DFT results

At the r2SCAN level, LiSr₄Si₄N₈F [No. 104] (at T = 600 K) shows a 50% quantile of the κ_L-weighted phonon frequency distribution of 66 cm^-1 and a 90% quantile of the κ_L-weighted phonon frequency distribution of 395 cm^-1.
According to PBEsol+D3(BJ), In₂AlGaSSe₃ [No. 6] has an average volume per atom of 25 Å^3/atom.
According to r2SCAN, Li2SiAs2 [Ibam] has a m*_h,a of 0.74 m_e, a c-axis hole mass m_h,c of 0.97 m_e and a hole eff. mass (b direction) of 1.3 m_e.
At the r2SCAN+rVV10 level, CdGaAsO [P-1] shows a magnetic moment per atom of 0.0 μB/atom.
According to r2SCAN, paraelectric hexagonal YGaO₃ has an energy above the convex hull of 56 meV/atom, a cohesive energy of the solid of 6.07 eV per atom and a calculated density of 5.55 g/cc.
According to DD-RSH-CAM, V_Cu in Cu₂Ga₂TeS₃ [No. 5] has a (0/−) CTL above the VBM of 0.05 eV and a (0/−) CTL below the CBM of 2.18 eV.
According to r2SCAN, Ba₂P₇Cl [No. 11] has an average volume per atom of 26 Å^3/atom. In experiments on it, the volume is 25.27 Å³/atom (diffraction).
At the r2SCAN shifted to the HSE06 gap level, BaCu3InS4 [Ama2] shows a calculated absorption threshold measured from the band-gap energy of 0.11 eV, a lowest photon energy with direct absorption coefficient α_dir ≥ 10 μm⁻¹ of 2.96 eV, a direct optical absorption coefficient α at λ = 589 nm of 0.83 per μm and an ideal solar cell efficiency for a 0.5 μm thick absorber with direct absorption only of 18.6 %.
According to r2SCAN, AgAu₅ [No. 8] has a bare plasma frequency ω_pl of 8.16 eV, an rms electron group velocity at E_F of 12.7 ×10⁵ m/s, a ρ_0λ product of 9.73 ×10⁻¹⁶ Ω m², a min. plasma freq. of 7.73 eV, a maximum Drude plasma frequency of 8.82 eV and a ρλ product along the best axis of 8.15 ×10⁻¹⁶ Ω m².
At the r2SCAN+U level, NaFeW₂O₈ [No. 13] shows a shear modulus of 50 GPa and a Young's modulus of 129 GPa.
At the a hybrid's calculation of manganese's light (HSE06 ΔSCF on r2SCAN+U's structure, scaled to measurement) level, KZnAsO₄ [No. 82] shows a Mn²⁺ photoluminescence (PL) energy of 2.159 eV.
According to r2SCAN and r2SCAN+rVV10, Ag₂MgGeSe₄ [No. 82] has a clamped-ion dielectric permittivity ε(∞) of 7.14, an ionic contribution to the dielectric constant of 2.57, a n of 2.67, an optical birefringence of 0.028, an optical reflectivity at photon energies below E_g of 0.207 and an electronic polarizability of 32.6 Å³ per formula unit.
According to r2SCAN, V₄FeRh₄ [No. 139] has a shear modulus of 65.1 GPa, a Young's modulus of 178 GPa, a Poisson's ratio of 0.37, a calculated density of 9.26 g/cc, a bulk modulus of 224 GPa and a universal elastic anisotropy index of 1.8.
According to r2SCAN+rVV10, BaB₂S₄ [No. 167] has a barium 5p occupation number per atom of 6.0, a centre of gravity of the occupied Ba 5p states with respect to the top of the valence band of -11.74 eV, a boron 2p occupation number per atom of 2.3, a sulfur 3p occupation number per atom of 4.6 and a centre of gravity of the occupied S 3p states with respect to the top of the valence band of -2.10 eV.
At the PBEsol level, Y3Sc5O4 [C2] shows a formation energy of -2.0 eV per atom.
At the r2SCAN with HSE06 band edges level, N_O in La₄SiO₈ [No. 62] (4c position, (x, y, z) = (0.34, 0.25, 0.76)) shows a number of unpaired spins in charge state +1 of 2, a number of unpaired spins in charge state 0 of 1 and a number of unpaired spins in charge state -1 of 0.00.
At the r2SCAN level, MgGaCrS₄ [No. 74] (at T = 300 K) shows a lattice thermal conductivity along the a axis within a single 100 nm grain of 3.5 W/mK, a lattice thermal conductivity κ_L of an individual 100 nm crystallite along the b axis of 3.8 W/mK and a grain-interior phonon thermal conductivity parallel to c at 100 nm grain size of 3.4 W/mK.
According to r2SCAN+U, GeVO₄ [No. 65] has an elastic stiffness C11 of 526 GPa, an elastic stiffness C12 of 22.9 GPa, an elastic stiffness C13 of 227 GPa, an elastic stiffness C22 of 573 GPa, an elastic stiffness C23 of 145 GPa and an elastic stiffness C33 of 480 GPa.
At the PBEsol level, ScPdNiGa [No. 216] shows a formation energy of -0.7 eV per atom.
At the GW (G₀W₀@r2SCAN) level, Bi₂GeN₂O₂ [No. 164] shows a calculated smallest valence-to-conduction band gap at the same k-point of 1.967 eV and a median optical transition energy of 5.361 eV.
At the PET-OMat-S (machine-learned potential) level, SrCaPd2Ga4Si2 [C2] shows an average volume per atom of 19 Å^3/atom.
At the r2SCAN level, Pt₂Ge₅ [No. 15] shows a formation energy of -0.2 eV per atom.
At the v2-sregTM level, Hf_Ca in CaMg₂Au₂ [No. 139] (site fraction 1/5) shows a D(E) averaged from about 0.4 eV below to about 0.4 eV above E_F of 0.472 states/eV per atom.
According to HSE06, InNpI₆ [No. 5] has a calculated energy gap of 2.0 eV.